Calculated properties

Compound & Space group & Method & Result & expt. \\
\hline
cubic Mg$_{2}$CuAu & Fm$\bar{3}$m, no. 225 & DFT (r2SCAN) & energy above hull 40 meV/atom; cohesive energy 3.04 eV/atom; states at Fermi level 0.27 per eV per atom; unenhanced Sommerfeld coefficient 2.52 mJ/(mol K²); density 7.86 g/cm³; formation energy with spin-orbit coupling -0.366 eV/atom & - \\
Nb7Ru6B8 & P6/m & DFT (r2SCAN) & energy above hull 0.0 meV/atom; cohesive energy 6.97 eV/atom; states at Fermi level 0.39 per eV per atom; unenhanced Sommerfeld coefficient 19.3 mJ/(mol K²); density 9.08 g/cm³ & - \\
Zr8NbBi2 & C2/m & DFT (r2SCAN) & energy above hull 84 meV/atom; cohesive energy 5.29 eV/atom; states at Fermi level 0.83 per eV per atom; unenhanced Sommerfeld coefficient 21.6 mJ/(mol K²); density 8.18 g/cm³; formation energy with spin-orbit coupling -0.131 eV/atom & - \\
tetragonal Cu$_{4}$Ag$_{3}$ & I4/mmm, no. 139 & DFT (r2SCAN) & energy above hull 57 meV/atom; cohesive energy 3.40 eV/atom; states at Fermi level 0.29 per eV per atom; unenhanced Sommerfeld coefficient 4.76 mJ/(mol K²); density 9.82 g/cm³ & - \\
tetragonal TlAgTe$_{2}$ & P4/nmm, no. 129 & r²SCAN+rVV10 & energy above hull 0.0 meV/atom; cohesive energy 2.82 eV/atom; states at Fermi level 0.41 per eV per atom; unenhanced Sommerfeld coefficient 3.84 mJ/(mol K²); density 8.02 g/cm³; formation energy with spin-orbit coupling -0.157 eV/atom & TlAgTe2 (I-4m2): formation enthalpy = -71.51 kJ/mol, or -0.1853 eV/atom (298 K, EMF) \\
orthorhombic LaRh$_{2}$Al$_{3}$ & Cmcm, no. 63 & DFT (r2SCAN) & energy above hull 28 meV/atom; cohesive energy 5.18 eV/atom; states at Fermi level 0.45 per eV per atom; unenhanced Sommerfeld coefficient 6.42 mJ/(mol K²); density 6.39 g/cm³ & - \\
rhombohedral LaMg$_{3}$Ni$_{8}$ & R3m, no. 160 & DFT (r2SCAN) & energy above hull 16 meV/atom; cohesive energy 4.05 eV/atom; states at Fermi level 0.77 per eV per atom; unenhanced Sommerfeld coefficient 21.8 mJ/(mol K²); density 6.83 g/cm³ & - \\
LiMgPtO4 & Imma & DFT (r2SCAN) & energy above hull 65 meV/atom; cohesive energy 4.49 eV/atom; states at Fermi level 0.46 per eV per atom; unenhanced Sommerfeld coefficient 7.70 mJ/(mol K²); density 6.28 g/cm³; formation energy with spin-orbit coupling -1.607 eV/atom & - \\
tetragonal Ru$_{4}$Ir$_{5}$Zn & P4/mmm, no. 123 & DFT (r2SCAN) & energy above hull 25 meV/atom; cohesive energy 6.29 eV/atom; states at Fermi level 0.80 per eV per atom; unenhanced Sommerfeld coefficient 18.9 mJ/(mol K²); density 17.13 g/cm³; formation energy with spin-orbit coupling -0.069 eV/atom & - \\
tetragonal Ca$_{5}$Mg$_{4}$Ag & P4/mmm, no. 123 & DFT (r2SCAN) & energy above hull 40 meV/atom; cohesive energy 2.12 eV/atom; states at Fermi level 0.77 per eV per atom; unenhanced Sommerfeld coefficient 18.2 mJ/(mol K²); density 2.25 g/cm³ & - \\
tetragonal CdBi$_{2}$ & I4/mmm, no. 139 & r²SCAN+rVV10 & energy above hull 166 meV/atom; cohesive energy 1.97 eV/atom; states at Fermi level 0.44 per eV per atom; unenhanced Sommerfeld coefficient 3.12 mJ/(mol K²); density 9.41 g/cm³; formation energy with spin-orbit coupling 0.191 eV/atom & - \\
YZnGa & P63mc & DFT (r2SCAN) & energy above hull 0.0 meV/atom; cohesive energy 3.49 eV/atom; states at Fermi level 0.12 per eV per atom; unenhanced Sommerfeld coefficient 0.87 mJ/(mol K²); density 6.22 g/cm³ & - \\